Calculated properties

antiferroelectric NaCN (space group Pmmn), gap: HSE06, wavelength: 589, thickness: 500 by r²SCAN with independent particles and HSE06's gap, where absorption reaches 1 per μm (remark: by direct transitions alone, 0.25 eV above the indirect gap) => absorption onset (α = 1 μm⁻¹) 7.10 eV
gahnite (ZnAl2O4) by revPBE => calculated direct gap E_g,dir 4.150 eV
YScAl2N4 (space group R-3m) by DFT (PBEsol) => bulk modulus B 214 GPa
YScIn2Sn4 (space group I4/mmm) by r²SCAN+rVV10 => heat of formation -0.4 eV/atom
SbAsP2 (space group P1), +2.25% shear strain between [010] and [100] by PBE+D3(BJ) => energy relative to the unstrained structure 2.433 meV/atom, shear stress 1.625 GPa
RbBF4 (space group F-43m) by r2SCAN meta-GGA => crystal density 2.89 g/cm³, formation energy ΔE_cp relative to the most competing phases 35 meV/atom, cohesive energy (E_coh) 4.92 eV/atom
LiRu2B2 (space group P4/mbm) by PBEsol with the coupling to phonons => Sommerfeld constant γ 7.92 mJ/(mol K²)
Li5SiP3 (space group Imm2) by LAK => calculated E_g^dir 0.95 eV
HfVS4 (space group Pc) by TPSS (remark: doubtful: so small a gap may close between the k-points) => calculated band-gap energy 0.1 eV
Sn2SeBr2 (space group P-3m1) by r²SCAN+rVV10 => average volume per atom 31 Å³ per atom
Nb3Te4 (space group P6_3/m) by PBEsol, quasi-harmonic to first order => average α_L (PBEsol, 300–1000 K) 9.0 ppm/°C, mean linear thermal expansivity at 300 K calculated with the PBEsol functional 8.7 ppm/°C, thermodynamic Gruneisen parameter γ_th from PBEsol at T = 300 K 1.10, PBEsol thermal pressure coefficient at 300 K 1.74 MPa/K
Hf2ReRh (space group Fm-3m) by DFT (PBEsol) => calculated band-gap energy 0.0 eV
RbLiSe (space group P4/nmm) by r²SCAN+rVV10 => crystal density 3.65 g/cm³, formation energy ΔE_cp relative to the most competing phases -52 meV/atom, cohesive energy (E_coh) 3.11 eV/atom
ScInN2 (space group R-3m) by MACE-MPA-0 (machine-learned potential) => lowest optical-branch frequency at the BZ center (negative for an imaginary mode) 93.13 cm⁻¹
WMo3 (space group P4/mmm) by DFT (PBE) => average DOS within approximately ±0.2 eV of the Fermi level 0.542 states/eV per atom, average electron speed at the Fermi level 4.799 10⁵ m/s
wurtzite AlN (space group P6_3mc) by DFT (PBEsol) => average volume per atom 10 Å³ per atom; vs experimental value: volume = 10.43 Å³/atom (diffraction)
YPt4Ge12 (space group Im-3) by DFT (PBEsol) => heat of formation -0.4 eV/atom
V2SiO4 (space group Fd-3m), double counting: following, kelvin: 600 by PBEsol+DMFT at 600 K, paramagnetic => DMFT bandgap E_g in the PM phase 2.1 eV, largest screened local moment along one axis from paramagnetic DMFT 2.9 Bohr magnetons, largest instantaneous local magnetic moment along one axis from DMFT 2.95 Bohr magnetons
RbCuCl3 (space group Pnma) by r2SCAN meta-GGA => average volume per atom 25 Å³ per atom; vs experimental value: RbCuCl3 (Pbcn): volume = 25.63 Å³/atom (diffraction)
1T-NiTe2 by r2SCAN meta-GGA => phonon contribution to the resistivity at T = 300 K along the best-conducting axis 25.40 micro-ohm cm
Na2NiRuO6 (space group P21/c) by r²SCAN+U => heat of formation -1.2 eV/atom
SrPtXe2F6 (space group Fm-3m) by r2SCAN meta-GGA => crystal density 5.76 g/cm³, formation energy ΔE_cp relative to the most competing phases 156 meV/atom, cohesive energy (E_coh) 3.23 eV/atom
zinc blende GaP (space group F-43m), biaxial ε_∥ = -1.5%, (001) plane by DFT (PBEsol) => lowest optical-branch frequency at the BZ center (negative for an imaginary mode) 363.4 cm⁻¹, average lattice thermal conductivity at 300 K 112.9 W/(m K), κ_L (⊥ c, 300 K) 111.2 W/(m K), phonon thermal conductivity along the c-axis at 300 K 116.4 W/(m K), average κ_L at 300 K (isotopically pure) 127.2 W/(m K); vs experimental value: unstrained GaP (F-43m): thermal conductivity = 100 W/(m K) (300 K); unstrained GaP (cubic, F-43m): thermal conductivity = 75.2 W/(m K) (298 K)
rock-salt SrSe (space group Fm-3m) by DFT (PBE) => average volume per atom 31 Å³ per atom; vs experimental value: volume = 30.23 Å³/atom (diffraction)
WSe2 with 20% MoSe2, doped with 10^20.65 cm⁻³ Nb, grown at 1100 °C with anion share 0.75 and 10^−4 bar of hydrogen, annealed at 550 °C by VASP (PBEsol with hybrid band edges) (remark: in holes, at the solubility limit) => base-10 logarithm of the doping limit per cm³ 20.83
WS2, 2D slab, bilayer, parallel stacking, S over W by HSE06@PBE => calculated direct gap E_g,dir 2.383 eV
K2NiP2 (space group Cmcm) by HSE06 hybrid DFT => calculated E_g^dir 1.87 eV
WIr2Al (space group P4/mmm) by r2SCAN meta-GGA (remark: without LO-TO splitting) => highest Γ-point phonon frequency 372 cm⁻¹
MnMoCl4 (space group P422) by r²SCAN+U => crystal density 2.93 g/cm³, formation energy ΔE_cp relative to the most competing phases 135 meV/atom
CrWF6 (space group R-3) by r²SCAN+U => net spin moment 0.0 μ_B/atom
La3Ir4Zn4 (space group I-43m) by DFT (PBE) => average volume per atom 21 Å³ per atom
Cu2Fe4S7 (space group C2) by r2SCAN meta-GGA => maximum on-site magnetic moment 3.34 Bohr magnetons, saturation magnetic polarisation J_s 0.00 T, FM stabilisation energy against the most favourable competing order -468 meV per magnetic atom